With GFN1-xTB (tight binding), we obtain for SnSi3 [P-4m2] (-0.75% biaxial strain in the (001) plane) a V/N of 24.0 A^3/atom.

With G0W0@r2SCAN, we obtain for LuAc2AlO6 [Fm-3m] (start: r²SCAN) a minimum direct G0W0 band gap (r2SCAN starting point) of 5.42 eV and a minimum direct gap minus fundamental gap from G0W0 on top of r2SCAN of 0.02 eV.

With PBE+D3(BJ), we obtain for a 2D sheet of CdI2-type TiTe2 (4 layers) an energy of cleavage of 0.70 J m⁻².

Calculations on Ti2CCl2 MXene with DFT-r2SCAN yield a V/N of 16.0 A^3/atom.

Calculations on ZrNbC2 [R-3m] with DFT-r2SCAN yield a ρ of 7.16 g/cc, a signed distance to the hull of all other phases (positive above) of -4 meV/atom, an energy of cohesion of 7.68 eV per atom and a density of states at the Fermi level of 0.31 per eV per atom.

Calculations on the (11-20) surface of GaAl2PAs2 [P3m1] (4.0 Å film) with DFT-PBEsol yield a surface energy per unit area of 0.67 J m⁻².

With DFT-HSE06, we obtain for LiZnF3 [R3c] a theoretical band gap E_g of 7.03 eV.

Calculations on InAl2P2Sb [I-4m2] with DFT-PBE yield an orientationally averaged effective hole mass (harmonic average) of 0.194 mₑ.

Calculations on chalcopyrite-type LiPN2(110) (6.4 Å film) with HSE06@PBE yield a theoretical band gap E_g of 4.47 eV.

Calculations on antifluorite Na2S [Fm-3m] (-2% biaxial strain in the (001) plane) with MACE-MPA-0+D3(BJ) (machine-learned potential) yield an E_strain of 4.022 meV/atom and a mean biaxial stress (tension positive) of -1.461 GPa.

With DFT-PBE, we obtain for CaCO3 [R32] a magnetic moment per atom of 0.00 Bohr magnetons per atom.

Calculations on In3PAsSb [Cm] with PET-MAD-S 1.6+D3(BJ) (machine-learned potential) yield a V/N of 29.0 A^3/atom.

Calculations on CaGe2Cl4 [P-3m1] with r2SCAN+rVV10 yield a magnetic moment per atom of 0.00 Bohr magnetons per atom.

Calculations on HfZrTa2Se8 [P2/m] (+3% biaxial strain in the (001) plane) with r2SCAN+D3(BJ) yield a theoretical band gap E_g of 0.00 eV.

Calculations on Li9Bi2Sb [Immm] with DFT-PBEsol (remark: doubtful) yield a static dielectric constant of 23.5.

Calculations on a sheet of InS [P63/mmc] (4 layers) with r2SCAN+D3(BJ) yield an energy of cleavage of 0.27 J m⁻².

Calculations on KO3Br [R3m] (+1.2% biaxial strain in the (0001) plane) with GLLB-SC yield a CBM effective mass of 0.73 mₑ.

With DFT-r2SCAN, we obtain for ZrIrBe [Pnma] a ρ of 10.92 g/cc, a signed distance to the hull of all other phases (positive above) of 48 meV/atom, an energy of cohesion of 6.33 eV per atom and a density of states at the Fermi level of 0.59 per eV per atom.

With r2SCAN+rVV10, we obtain for Ca5Sb2O2 [P4/mmm] a CBM effective mass of 0.27 mₑ.

With r2SCAN+rVV10, we obtain for Ag3FeCl6 [P-31c] a magnetic moment per atom of 0.00 Bohr magnetons per atom.

With DFT-r2SCAN, we obtain for ThCr2Si2-type BaCo2As2 a ρ of 6.81 g/cc, a signed distance to the hull of all other phases (positive above) of -16 meV/atom, an energy of cohesion of 4.08 eV per atom and a density of states at the Fermi level of 0.59 per eV per atom.

Calculations on K3ThSbO6 [R-3c] with DFT-r2SCAN yield a magnetic moment per atom of 0.00 Bohr magnetons per atom.

With a learned potential, which relaxed it where DFT didn't, we obtain for Y2Ru2Sn [P4/mbm] a V (MLIP-relaxed) of 20.86 A^3/atom, a formation energy of the structure optimised solely with a machine-learnt potential of -0.457 eV per atom and a ML-predicted energy above hull at the ML-relaxed geometry of 93 meV/atom.

With DFT-r2SCAN, we obtain for celsian (BaAl2Si2O8) a magnetic moment per atom of 0.00 Bohr magnetons per atom.

Calculations on Pb incorporated on the Bi sublattice (Pb_Bi) in BiSeI [Pnma] (1 in 8) with DFT-PBE yield an energy of substitution of 0.61 eV.

Calculations on KCaPt6B2 [P6/mmm] with DFT-r2SCAN yield a ΔE_f of -0.59 eV per atom.

Calculations on MnFe3B [Cmcm] with DFT-r2SCAN yield a magnetic moment per atom of 1.98 Bohr magnetons per atom.

With r2SCAN+U, we obtain for LiVSiO5 [P2_1/m] a V/N of 11.2 A^3/atom.

With DFT-PBEsol, we obtain for alpha-GeTe [R3m] (-1% uniaxial strain along [1-100]) a bulk modulus B_0 of 45 GPa. When unstrained GeTe (R3m) is measured, the bulk modulus is 36.7 GPa (resonant ultrasound spectroscopy at room temperature).

With DFT-HSE06, we obtain for Be2I3Br [C2] a theoretical min. direct gap of 4.99 eV.

Calculations on wurtzite LiF [P6_3mc] with DFT-PBEsol yield a V/N of 10.0 A^3/atom. Experimentally, LiF (Fm-3m) has a volume of 8.17 Å³/atom (diffraction).

With DFT-PBEsol, we obtain for NaNb3O8 [C2/c] a ΔE_f of -2.66 eV per atom.